Task: estimate the r2SCAN+rVV10 result for cubic Rb$_{2}$CuRhF$_{6}$ (Fm$\bar{3}$m, no. 225).
Answer: theoretical VBM–CBM gap 0.76 eV

Task: estimate the GLLB-SC result for half-Heusler TiCoSb (biaxially strained by +2.4% in the (001) plane).
Answer: theoretical VBM–CBM gap 1.20 eV

Q: What does HSE06@PBE give for rhombohedral Ga$_{2}$SeS (R3m, no. 160)?
A: The theoretical VBM–CBM gap is 1.90 eV.

Experimentally, LiI (P63mc) has an optical gap of 6.12 eV (film, exciton spectrum).
Q: What does DFT-HSE06 give for wurtzite LiI?
A: The theoretical VBM–CBM gap is 5.49 eV.

Q: What does DFT-HSE06 give for CsBi(SO4)2 (R-3)?
A: The theoretical VBM–CBM gap is 5.97 eV.

Task: estimate the DFT-r2SCAN result for monoclinic Ca$_{2}$CoNbO$_{6}$ (P2$_{1}$/c, no. 14).
Answer: theoretical VBM–CBM gap 1.49 eV

Q: What does DFT-r2SCAN give for LiPN2 (I-42d) (at 10 GPa)?
A: The theoretical VBM–CBM gap is 4.28 eV.

Task: estimate the DFT-r2SCAN result for Li3NbS4 (I-42m).
Answer: theoretical VBM–CBM gap 2.77 eV